Simulation summary

* Sn3TeSeI2 in Cm: PET-OMAD-S (machine-learned potential) polycrystalline transverse sound velocity 1.172 km/s, Debye temperature ΘD from the average sound velocity 119.9 K
* CdSnO3 in Pnma: DSH computed band-gap energy 3.20 eV [experiment: band gap = 3.0 eV (powder)]
* In(OH)3 in R-3: r2SCAN0 lattice parameter a 11.269 angstrom, lattice constant c 6.829 angstrom
* VCoNiZn in P4mm: r2SCAN meta-GGA unscreened Drude ħω_p 3.83 eV, minimum unscreened ħω_p over polarizations 3.52 eV, energy of the lowest plasmon mode 14.81 eV, solar-weighted absorptance of an optically thick sample 44 %, daylight transmittance of a 10 nm film 18 %, spectral extent of optical hyperbolicity 0.00 eV